Calculated properties

| formula | space group | case | measured | functional | result |
|---|---|---|---|---|---|
| triclinic ReHgF6 | P-1, no. 2 | - | - | HSE06 | theoretical smallest direct gap 0.88 eV |
| alpha-RuP4 | P21/c | - | band gap = 0.38 eV (r, CdP4 type, powder, 300 to 500 K, thermal gap, twice the resistivity activation energy, resistivity vs temperature) | HSE06 | theoretical smallest direct gap 1.61 eV; theoretical band gap with SOC 1.49 eV |
| chalcopyrite AgGaS2 | I-42d | - | band gap = 2.62 eV (298 K) | HSE06 | theoretical smallest direct gap 2.25 eV |
| orthorhombic VCuBaS3 | Cmcm, no. 63 | - | - | HSE06 | theoretical smallest direct gap 0.97 eV |
| monoclinic TlNaRb2Br4 | P2/m, no. 10 | - | - | r2SCAN+rVV10 | theoretical smallest direct gap 3.96 eV; theoretical band gap with SOC 3.61 eV |
| rhombohedral RaAmC2O6F | R-3m, no. 166 | - | - | HSE06 | theoretical smallest direct gap 3.39 eV |
| tetragonal GeSi2P4 | I-42m, no. 121 | - | - | r2SCAN+rVV10 | theoretical smallest direct gap 0.68 eV |
| cotunnite-type PbBr2 | Pnma, no. 62 | structure from r2SCAN with the rVV10 vdW correction | optical gap = 3.93 eV (8 K, two-photon excitation spectroscopy) | HISS | theoretical smallest direct gap 4.53 eV |
| LiZnInF6 | P42nm | - | - | r²SCAN | theoretical smallest direct gap 5.06 eV |
| monoclinic MnF3·3H2O | P21/c, no. 14 | - | - | HSE06 | theoretical smallest direct gap 3.42 eV |
| Cs3AlP2 | P21/c | - | - | r2SCAN+rVV10 | theoretical smallest direct gap 1.41 eV |
| Dion–Jacobson Ta3Sr2RbO10 | - | - | - | HSE06 | theoretical smallest direct gap 3.92 eV; theoretical band gap with SOC 3.53 eV; theoretical direct gap E_g,dir with spin-orbit coupling included 3.84 eV |
| monoclinic P6Cl18N4 | P21/m, no. 11 | - | - | r2SCAN+rVV10 | theoretical smallest direct gap 2.41 eV |
| CrBr2 | C2/m | - | - | HSE06 | theoretical smallest direct gap 3.19 eV |
| tetragonal BaTl2O4 | I4/m, no. 87 | - | - | r2SCANh | theoretical smallest direct gap 1.80 eV; crystal density 6.84 g/cm^3; energy relative to competing phases 148 meV/atom |
| orthorhombic TiLu2O5 | Cmcm, no. 63 | - | - | r2SCANh | theoretical smallest direct gap 4.47 eV; crystal density 7.18 g/cm^3; energy relative to competing phases 68 meV/atom |